Values from experiment

| composition | volume of the unit cell, experimental |
|---|---|
| Mg (hexagonal, P63/mmc, 2 atoms per cell) | 46.19 Å³, or 23.10 Å³ per atom |
| LiFe5O8 (α, inverse spinel, P4332, 56 atoms per cell, heated in 1 atm O2 at 850 C, trace alpha-Fe2O3) | 581.3 Å³, or 10.38 Å³ per atom |
| PuPb3 (AuCu3 type, Pm-3m, Z = 1, X-ray diffraction) | 111.3 Å³, or 27.82 Å³ per atom |
| C5H11CuN3O3 (P-1, Z = 2, 298 K, diffraction) | 421.3 Å³, or 9.16 Å³ per atom |
| LaCo5 (P6/mmm, Z = 1, diffraction) | 89.74 Å³, or 14.96 Å³ per atom |
| Ga3Hf (D022, I4/mmm, 8 atoms per cell) | 136.1 Å³, or 17.01 Å³ per atom |
| Cu3P (P-3m1, Z = 2, diffraction) | 104.2 Å³, or 13.03 Å³ per atom |
| CuHgC4S4N4 (Pbcn, Z = 4, diffraction) | 1051 Å³, or 18.76 Å³ per atom |
| V2Zr (hexagonal, P63/mmc, Z = 4, X-ray diffraction) | 205.1 Å³, or 17.09 Å³ per atom |
| CuH5C6Se (P42/n, Z = 8, diffraction) | 1227 Å³, or 11.80 Å³ per atom |
| C16H22N2O20P4Zn3 (P-1, 67 atoms per cell, 295 K, diffraction) | 672.7 Å³, or 10.04 Å³ per atom |
| Cu2S (high chalcocite, P63/mmc, Z = 2, high-temperature form, above 103 C) | 91.26 Å³, or 15.21 Å³ per atom |